{"formula": "Li3Pd4As", "sg": "I4/mmm", "xc": "HSE", "theoretical VBM–CBM gap [eV]": 0.00}
{"formula": "LiTaIrIn", "sg": "F-43m", "xc": "r²SCAN50", "theoretical VBM–CBM gap [eV]": 3.73}
{"formula": "cesium permanganate", "sg": "Pnma", "xc": "HSE", "theoretical VBM–CBM gap [eV]": 3.51}
{"formula": "chalcopyrite silver gallium telluride", "case": "pressurized to 1 GPa", "xc": "HSE", "theoretical VBM–CBM gap [eV]": 1.26, "measured": "AgGaTe2 (I-42d) at ambient pressure: band gap 1.32 eV"}
{"formula": "Cs3CeDy3Se8", "sg": "R-3m", "xc": "HSE", "remark": "4f levels left out", "theoretical VBM–CBM gap [eV]": 1.93}
{"formula": "Mn2NiGe", "sg": "P4/mmm", "xc": "r²SCAN", "theoretical VBM–CBM gap [eV]": 0.00}
{"formula": "FeNb2O7", "sg": "P-1", "xc": "r²SCAN+U+rVV10", "theoretical VBM–CBM gap [eV]": 2.19}
{"formula": "Ta4CN(010)", "sg": "C2/m", "case": "slab thickness = 7.7 Å", "xc": "HSE", "theoretical VBM–CBM gap [eV]": 0.00}
{"formula": "Zn2AlPN4", "sg": "Aem2", "xc": "r²SCAN", "theoretical VBM–CBM gap [eV]": 3.27}
{"formula": "PtCu3", "sg": "Pmmm", "xc": "r²SCAN", "theoretical VBM–CBM gap [eV]": 0.00, "measured": "PtCu3 (disordered fcc (A1), Fm-3m): band gap 0 eV (metallic, no gap)"}
{"formula": "CsCa2Cl5", "sg": "Immm", "xc": "HSE", "theoretical VBM–CBM gap [eV]": 6.13}
{"formula": "Bi2HgF12", "sg": "P-1", "xc": "HSE", "theoretical VBM–CBM gap [eV]": 3.54}
{"formula": "NaNdGa4S8", "sg": "Fddd", "xc": "HSE", "remark": "4f levels left out", "theoretical VBM–CBM gap [eV]": 3.12}
{"formula": "ZrTi2Si6", "sg": "C222", "xc": "r²SCAN+rVV10", "theoretical VBM–CBM gap [eV]": 0.00}
{"formula": "LiBaErS3", "sg": "Cmcm", "xc": "HSE", "remark": "4f levels left out", "theoretical VBM–CBM gap [eV]": 2.73}
{"formula": "SrCu2O2", "sg": "I4_1/amd", "case": "based on the r2SCAN crystal structure", "xc": "PBEsol-1/2", "theoretical VBM–CBM gap [eV]": 2.67, "measured": "band gap 3.3 eV"}
{"formula": "Cs4SrCa3Br12", "sg": "Im-3m", "xc": "HSE", "theoretical VBM–CBM gap [eV]": 5.62}
{"formula": "CuMo2O7", "sg": "P2/c", "xc": "r²SCAN+U", "theoretical VBM–CBM gap [eV]": 2.24}
{"formula": "In2GaAlSb4", "sg": "I-42m", "xc": "B1WC", "theoretical VBM–CBM gap [eV]": 0.73}
{"formula": "Li4HfIrO6", "sg": "C2", "xc": "HSE", "theoretical VBM–CBM gap [eV]": 1.49}
{"formula": "TaNbTi2C2", "sg": "P3m1", "xc": "HSE", "theoretical VBM–CBM gap [eV]": 0.00}
{"formula": "barium metaniobate", "sg": "P4/m", "xc": "HSE", "theoretical VBM–CBM gap [eV]": 3.22, "measured": "BaNb2O6 (C2221): band gap 3.77 eV (powder, diffuse reflectance)"}
{"formula": "CoGa(BO3)2", "sg": "R-3", "xc": "r²SCAN+U", "theoretical VBM–CBM gap [eV]": 2.83}
{"formula": "ordered SnTe0.25Se0.75", "sg": "Pm", "xc": "HSE", "theoretical VBM–CBM gap [eV]": 0.00}